First-principles data

With PET-OMat-S (machine-learned potential), we obtain for CoAg in P4/nmm a C44 of 52.59 GPa, a VRH Poisson's ratio of 0.349, a speed of sound (longitudinal, polycrystalline) of 4.174 km s⁻¹, a transverse acoustic velocity v_T in polycrystalline form of 2.011 km s⁻¹ and a Θ_D (elastic) of 276.5 K.

Calculations on VIr3 in Pm-3m with DFT-PBEsol yield a C44 of 288.6 GPa, a VRH Poisson's ratio of 0.224, a speed of sound (longitudinal, polycrystalline) of 5.945 km s⁻¹, a transverse acoustic velocity v_T in polycrystalline form of 3.545 km s⁻¹ and a Θ_D (elastic) of 488.7 K.

Calculations on IrAgCu2 in P4/mmm with DFT (r2SCAN) yield a C44 of 102.7 GPa, a directionally averaged bare plasma frequency of 6.337 eV, an ω_p (basal plane) of 6.410 eV, an intraband plasma frequency ω_p (E ∥ c) of 6.189 eV, a direction-averaged ρλ of 7.744 10⁻¹⁶ Ω m² and a basal-plane ρλ of 7.726 10⁻¹⁶ Ω m².

With SevenNet-0 (machine-learned potential), we obtain for Pb2F3Cl in R3m a C44 of 10.09 GPa, a VRH Poisson's ratio of 0.335, a speed of sound (longitudinal, polycrystalline) of 2.863 km s⁻¹, a transverse acoustic velocity v_T in polycrystalline form of 1.428 km s⁻¹ and a Θ_D (elastic) of 170.9 K.

With PET-MAD-S 1.6 (machine-learned potential), we obtain for Sr2ZnP2 in I4/mmm a C44 of 4.84 GPa and a VRH Poisson's ratio of 0.310.

With DFT-PBEsol, we obtain for KLi2Sb in Fm-3m a C44 of 12.20 GPa, a VRH Poisson's ratio of 0.247, a speed of sound (longitudinal, polycrystalline) of 3.872 km s⁻¹, a transverse acoustic velocity v_T in polycrystalline form of 2.245 km s⁻¹ and a Θ_D (elastic) of 262.2 K.

With DFT-PBE, we obtain for B2 RuGa in Pm-3m a C44 of 109.4 GPa, a directionally averaged bare plasma frequency of 7.308 eV, a direction-averaged ρλ of 5.830 10⁻¹⁶ Ω m², a VRH Poisson's ratio of 0.304, a speed of sound (longitudinal, polycrystalline) of 5.652 km s⁻¹ and a transverse acoustic velocity v_T in polycrystalline form of 2.997 km s⁻¹.

Experimentally, GaN (P63mc) has a C44 of 105 GPa (298 K), a Poisson's ratio of 0.18 (single crystal, 298 K), a microindentation hardness of 10.2 GPa (wurtzite), a longitudinal speed of sound of 7.8 km/s (from the single-crystal elastic constants), a transverse speed of sound of 4.44 km/s (from the single-crystal elastic constants) and a Debye temperature of 600 K (wurtzite). Calculations on alpha-gallium(III) nitride with PET-OMAD-S (machine-learned potential) yield a C44 of 87.39 GPa, a VRH Poisson's ratio of 0.263, a H_V (empirical estimate) of 15.47 GPa, a speed of sound (longitudinal, polycrystalline) of 7.223 km s⁻¹, a transverse acoustic velocity v_T in polycrystalline form of 4.095 km s⁻¹ and a Θ_D (elastic) of 602.6 K.